HSE06 + spin-orbit coupling gives Pd2As (No. 36) a Seebeck tensor component Scc at 300 K without doping of -8 uV/K, a Seebeck tensor component Scc at 600 K without doping of -8 uV/K and a Seebeck tensor component Scc at 900 K without doping of -4 uV/K.
HSE06 + spin-orbit coupling gives the In0.8125Ga0.1875As0.6875P0.3125–In0.25Al0.6875Ga0.0625As heterointerface on a (001) InP substrate an electron barrier from the first layer into the second layer of 0.753 eV, a hole barrier from the first layer into the second layer of 0.218 eV, a calculated energy gap of the first layer of 0.728 eV and a calculated energy gap of the second layer of 1.70 eV.
hybrid DFT (HSE06) predicts that Sr5TeSe4 (No. 139) (P = 1 GPa) has a calculated energy gap of 2.7 eV.
DFT (r2SCAN) predicts that iridium-193 Mössbauer spectra of EuIrGa2 (No. 63) has an isomer shift at Ir nuclei with respect to a metallic Ir absorber of 0.88 mm/s.
r²SCAN+DMFT at 600 K with a fixed double counting predicts that Nb3V2Te4 (No. 12) (double counting: fixed, bands: r2scan, kelvin: 600) has a share of the density of states projected onto magnetic ions at the poorer gap edge in dynamical mean-field theory (0 if there is no gap or a wide band sets it) of 0.00 %.
hybrid DFT (HSE06) predicts that CaPtO3 (No. 63) has a calculated min. direct gap of 3.21 eV.
DFT (r2SCAN) gives YNiGaGe2 (Cmmm) a bare Drude plasma energy of 4.42 eV, a minimum unscreened plasma energy over polarizations of 2.83 eV, an energy of the lowest plasmon mode of 15.83 eV, a solar absorptance of an opaque sample of 46 %, a daylight transmission at 10 nm thickness of 23 % and a hyperbolic bandwidth of 0.00 eV.
vdW-DF-cx predicts that TiMoAl2 (No. 44) has a density of states within about 0.2 eV of the Fermi energy of 0.732 states/eV per atom and an average Fermi velocity of 2.575 10⁵ m/s.
r²SCAN+rVV10 predicts that Sb3SBr7 (No. 8) has an electron effective mass along b of 0.34 mₑ, a me* (6° from c*) of 0.37 mₑ and a conduction-band effective mass at 6° from the a axis of 1.3 mₑ.
MACE-MPA-0 (machine-learned potential) predicts that chalcopyrite AgGaS2 (-3% (001) biaxial strain) has a volume per atom of 22 Å^3/atom. As measured, unstrained AgGaS2 (I-42d) has a volume of 21.15 Å³/atom (diffraction).
r²SCAN+rVV10 gives Rb2Zn5As4 (No. 63) a degree of elongation of the equilibrium particle shape of 1.025, a Wulff shape flatness of 1.11, a weighted surface energy of the Wulff shape of 0.59 J m⁻², an energy of formation of a 5 nm nanocrystal of -0.340 eV atom⁻¹ and a Wulff shape sphericity Ψ of 0.95.
r²SCAN+U+rVV10 gives Cs3Mo2I9 (No. 194) an effective hole mass parallel to the ab plane of 2.0 mₑ and a mh* (∥ c) of 3.8 mₑ.